First-principles data

ZnAlSbTe [R3m], compare: mixture
functional: RPBE
RPBE equilibrium volume: 30.87 Å³/atom
ΔEf (RPBE): -0.338 eV atom⁻¹

NaNbO3 [Fd-3m], compare: structure
functional: RPBE
RPBE equilibrium volume: 14.73 Å³/atom
ΔEf (RPBE): -2.273 eV atom⁻¹
experimental value: NaNbO3 (Pbcm): volume 11.89 Å³/atom (diffraction); NaNbO3 (orthorhombic, Pbcm): formation enthalpy -1287 kJ/mol (298 K)